Simulation summary

## Mo1 Se2 Sn3 Te6 (P3m1)
rev-vdW-DF2 results
volume per atom: 28.0 Å³ per atom

## O6 Pb2 Ti1 Zr1 (R3m), Zr vacancy
HSE results
donor level (1+/0) above E_v: 0.79 eV
donor level (1+/0) below E_c: 3.11 eV
transition level (0/4−) above E_v: 0.94 eV
transition level (0/4−) below E_c: 2.96 eV

## Ca1 Ga3 La1 S7 (P2₁)
r²SCAN results
mean energy of the longitudinal polar phonons: 29 meV

## Ti6IrGa2 (P-62m)
HSE results
electronic density of states near the Fermi level (within about 0.2 eV): 0.760 states/eV per atom

## Sb8 Se3 (R-3m)
HSE results
calculated band gap in the presence of spin-orbit coupling: 0.00 eV

## I3 Pr3 Pt1 (I4₁32)
r²SCAN+rVV10 results
per-atom electron population of the occupied Pr(5d) states: 2.2
occupied Pr 5d band centre relative to E_F: -2.60 eV
per-atom electron population of the occupied Pt(5d) states: 8.8
occupied Pt 5d band centre relative to E_F: -3.74 eV
per-atom electron population of the occupied I(5p) states: 5.3
occupied I 5p band centre relative to E_F: -4.52 eV

## O6 Pd2 Zr1 (P-31m)
GGA-PBEsol results
elastic stiffness c13: 175.0 GPa
elastic stiffness c33: 228.1 GPa
elastic stiffness c44: 127.8 GPa
Voigt-Reuss-Hill Poisson ratio ν_VRH: 0.319
longitudinal sound speed in the polycrystalline material: 7.082 km/s
transverse acoustic velocity v_T in polycrystalline form: 3.653 km/s

## C₅H₁₂ClN (P2₁/c)
r²SCAN+rVV10 results
per-atom electron population of the occupied Cl(3p) states: 5.7
mean energy of the filled chlorine 3p states measured from the valence band edge: -0.78 eV

## Co1 O6 Pu1 Zn1 (P-31c)
r²SCAN+U results
magnetic moment on the plutonium atom: 1.31 Bohr magnetons
magnetic moment on the oxygen atom: -0.09 Bohr magnetons

## Ge1 Rh1 Yb1 (Pnma)
r²SCAN results
remark: metallic, and in good metals electrons carry most of the heat
B/G: 2.43
longitudinal sound velocity: 4.09 km/s
shear-wave speed c_s: 2.11 km/s
average sound speed v_avg: 2.36 km/s
Debye temperature (Θ_D): 266 K
minimum phonon thermal conductivity: 0.66 W/m·K

## ordered Mg₀.₇₅Zn₀.₂₅O (P-43m)
r²SCAN results
maximum Pockels coefficient r_max: 1.99 pm/V
(n³r)_max: 11.0 pm/V
maximum electro-optic figure of merit n³r/ε (ε along the field): 1.75 pm/V
index of refraction: 1.767

## HgCdTeS (R3m), (01-12) surface, ending in half a plane of Cd over Hg and, on the other side, ending in half a plane of Cd over TeS
r²SCAN+rVV10 results
average surface energy of the two slab faces: 0.40 J/m²
tensile surface stress averaged over both faces and all in-plane directions: 0.4 N/m

## Ba2SrO3 (Immm), N on O's site, site 2d at 0.5 0 0.5, in the growth that favours it most
r²SCAN with HSE06 band edges results
ΔH_f (E_F = E_VBM + E_g/2): 1.19 eV

## Cl6 Li1 Rh1 Tl2 (P-3m1)
r²SCAN+rVV10 results
mean atoms-in-molecules (AIM) charge on Li: 0.90 e
mean atoms-in-molecules (AIM) charge on Tl: 0.79 e
mean atoms-in-molecules (AIM) charge on Rh: 0.98 e
mean atoms-in-molecules (AIM) charge on Cl: -0.58 e

## PmNpO4 (P4/mbm)
r²SCAN results
electron DOS effective mass: 2.1 mₑ
300 K effective density of conduction-band states N_C: 7.8e+19 cm^-3
energy of the next same-spin conduction band above the lowest conduction band: 0.20 eV
ΔE from CBM to opposite-spin CBM: 0.42 eV
hole eff. mass: 4.0 mₑ
hole DOS mass m_dh: 4.1 mₑ

## tetragonal W₂B(101) on a cubic ZnS(110) substrate
r²SCAN+rVV10 results
shortest film–substrate distance: 2.10 Å
dipole-induced potential shift at the interface: -0.10 eV

## Co2 O8 Sr1 V2 (I4₁cd)
r²SCAN+U results
remark: without LO-TO splitting
maximum zone-center phonon frequency (no LO-TO splitting): 927 cm^-1

## Al2 Ir1 Sr2 (C2/m), on the lattice of Sr2IrGa2
r²SCAN results
average nearest-neighbor distance: 2.789 Å
mean distance between the Al site and its first-shell neighbors: 2.547 Å

## Au2 Ce2 O2 S1 Te1 (Imma)
SOGGA results
maximum site-projected spin moment: 0.398 Bohr magnetons

## Ca1 In5 Pd2 (Immm)
r²SCAN results
Pd NQCC (absolute value): 30.4 MHz
highest zero-field quadrupole resonance frequency of the Pd nuclei: 8.77 MHz

## Co2 La6 Pt1 (P-31m)
HSE results
volume per atom: 33.6 Å³ per atom

## ordered Zr₀.₅Ti₀.₅Pd, (110)-oriented film, about 13 Å thick (on the ordered crystal's own axes)
GGA-PBEsol results
electronic density of states near the Fermi level (within about 0.2 eV): 1.046 states/eV per atom

## Ag6 Au2 S1 Se3 (C2)
r²SCAN shifted to the HSE06 gap results
refractive index n_b at 589 nm: 3.33
refractive index at 589 nm nearly normal to the ab plane: 3.36
refractive index for 589 nm light polarised at an angle of 4° to the a-axis: 3.41

## rutile GeO₂ (P4₂/mnm), +2% uniaxial strain along [110]
LDA results
ε(0): 14.3
experiment: unstrained GeO2 (P42/mnm): static permittivity 14.5 (single crystal, in the basal plane, infrared reflectance)

## Bi1 Te3 Y1 (R3m), at 300 K
r²SCAN+rVV10 results
frequency below which phonons contribute 50% of κ_L in 100 nm grains: 38 cm^-1
frequency below which phonons contribute 90% of κ_L in 100 nm grains: 77 cm^-1

## rock-salt CsF, Cs vacancy (V_Cs) diffusion, -1 charge state
CCSD(T) embedded in RPA+ results
single-hop diffusion barrier at the shortest hop distance of 4.25 Å: 0.72 eV

## N6 Ta1 Ti1 Zr4 (Amm2), +2% biaxial strain in the (100) plane
WC results
electronic density of states near the Fermi level (within about 0.4 eV): 0.332 states/eV per atom

## Be1 Cu1 O2 (P4₂/mmc), temperature: 300
Boltzmann equation in r²SCAN+U results
remark: without scattering by spins
average κ_lat (r2SCAN+U, 300 K): 70.9 W/m·K
lowest directional κ_L at room temperature (r2SCAN+U, phonon BTE): 44.37 W/m·K
lattice thermal conductivity anisotropy κ_max/κ_min at room temperature (r2SCAN+U, BTE): 1.90

## Ba1 O1 Se1 Zn1 (Cmcm), conduction-band electrons
r²SCAN+SOC results
S at carrier concentration 1e+18 cm⁻³ and T = 900 K: -560 uV/K
S at carrier concentration 1e+19 cm⁻³ and T = 900 K: -364 uV/K
S at carrier concentration 1e+20 cm⁻³ and T = 900 K: -182 uV/K

## Cl6 Li1 Na1 U1 (P-31c)
r²SCAN+U results
shortest Li–Cl bond length: 2.59 Å
shortest U–Cl bond length: 2.64 Å
shortest Na–Cl bond length: 2.84 Å

## C-type Y₂O₃, interstitial Mn atom
r²SCAN with HSE06 band edges results
ZPL (e⁻ capture at q = +3): 3.88 eV
Franck-Condon shift d_FC for capture of an electron by a center of charge +3: 1.75 eV
mean energy of the phonons coupled to electron capture by a center of charge +3: 58 meV
Huang–Rhys factor (lower bound) for electron capture in the +3 charge state: 30.2

## HfSiO4 (I41/amd), N on O's site next to N on O's site
HSE results
remark: the host may rearrange around N_O–N_O(+3); N_O(+5) may not be converged; the host may rearrange around N_O(+5)
binding energy of the complex (positive = bound) for p-type limit, E_F = E_v: -3.11 eV